antiperovskite ZnCNi3; PBEsol; bulk modulus 220 GPa
tetragonal Na3PS4 (P-421c); r2SCAN; density 2.22 g/cm³; energy above competing phases -46 meV/atom; cohesive energy 3.36 eV/atom; vs lab value: Na3PS4 (cubic, I-43m): density = 2.2 g/cm³ (approximate value)
NaRh2Si2 (I4/mmm); PBEsol; resistivity at 300 K of a square wire 8 nm wide 26.1 μΩ cm
FeCr(BO3)2 (P21/c); r2SCAN+U; theoretical band gap 2.1 eV
K2Pb2S3 (I2_13); r2SCAN; magnetic moment 0.0 μB per atom
Sc2SnF8 (Immm); r2SCAN+rVV10; shear modulus 29 GPa; Young's modulus 73 GPa
(0001) corundum-type Lu2S3 surface, 6.0 Å film; HSE06@PBE; theoretical band gap 2.8 eV; vs lab value: bulk Lu2S3 (corundum, R-3c): band gap = 3.18 eV
CaMgAsBr (Pmm2); PBEsol; electron effective mass 0.19 electron masses
Ti2NbC2N (I4mm); PET-OMat-S (machine-learned potential); lowest optical phonon at the zone centre (negative if imaginary) 191.8 cm⁻¹
BaAlSiH (Cm); PET-OMAD-S (machine-learned potential); volume 20 Å³ per atom
MgHgSe2 (R3m); PBEsol; shear modulus (Hill average) 14.32 GPa; Young's modulus (Hill average) 39.14 GPa; elastic constant C11 75.51 GPa; elastic constant C12 41.20 GPa; elastic constant C13 33.88 GPa
L12 YIn3, at 6 GPa; r2SCAN; volume 23 Å³ per atom; vs lab value: YIn3 (Pm-3m) at ambient pressure: volume = 24.33 Å³/atom (diffraction)
Th2CuGa6 (Fm-3m); r2SCAN; density 8.90 g/cm³; energy above competing phases 73 meV/atom; cohesive energy 4.11 eV/atom; states at Fermi level 0.40 per eV per atom
NaLi3Pb2 (Pnma); r2SCAN; magnetic moment 0.0 μB per atom
Tl3(BH4)Br2 (Cmcm); r2SCAN+rVV10; volume 20 Å³ per atom
Lu2HgF8 (Cm); a learned potential, on a structure that the potential relaxed and DFT didn't; volume by a learned potential, on a structure that it relaxed and DFT didn't 12.21 Å³ per atom; formation energy by a learned potential, on a structure that it relaxed and DFT didn't -3.586 eV per atom; energy above rivals by a learned potential, on a structure that it relaxed and DFT didn't 48 meV per atom
Ba2Nb5O8N (P4/mmm); r2SCAN; formation energy -2.7 eV per atom
(0 0 1) MgZr2O5 surface (Cmcm), 10.4 Å film; PBEsol; surface electron affinity 1.6 eV
NiCuSn2 (P6_3/mmc); r2SCAN; magnetic moment 0.0 μB per atom
NaLi2Co3O6 (C2/m); PBEsol; mean distance from Li to its 6 nearest neighbours 2.157 Å; mean distance from Na to its 6 nearest neighbours 2.199 Å
Nb4BAs3 (P-6m2); r2SCAN; volume 17 Å³ per atom
BeCN2 (Pna2_1); HSE06; theoretical band gap 6.9 eV
CuSiP2 (I-42d); PBEsol; mean linear thermal expansion at 300 K in the full quasi-harmonic approximation by PBEsol 3.1 10⁻⁶/K; share of the other modes' expansion at 300 K that stiffening modes cancel, by PBEsol 51 %
Li2TcCl6 (Cmmm); r2SCAN+rVV10; magnetic moment 0.3 μB per atom